Simulation summary

compound, space group, system, theory, result, experiment
LiTaO₂, P6₃/mmc, oxygen-site vacancy (V_O), DD-RSH-CAM, acceptor ionization energy (0/-) 2.18 eV; trap depth Ec − Et (0/-) 0.78 eV; trap level Et − Ev (-/2-) 2.67 eV; trap depth Ec − Et (-/2-) 0.28 eV, -
Cu₃InS₄, Pmn2₁, -, DFT-r2SCAN, PDOS(EF) of copper 3d orbitals per eV per atom of Cu 0.68; PDOS(EF) of indium 5s orbitals per eV per atom of In 0.011; PDOS(EF) of indium 5p orbitals per eV per atom of In 0.072; PDOS(EF) of sulfur 3p orbitals per eV per atom of S 0.63, -
α-Sr₃(PO₄)₂, -, -, DFT-r2SCAN, volume per atom 12.8 Å3/atom, "volume = 12.76 Å³/atom (300 K, diffraction)"
Hg₂Zn₄S₃Se₃, P3m1, -2% uniaxial strain along [0001], DFT-r2SCAN, frequency of the lowest Γ-point optical mode (negative values denote imaginary frequencies) 18.99 cm-1, -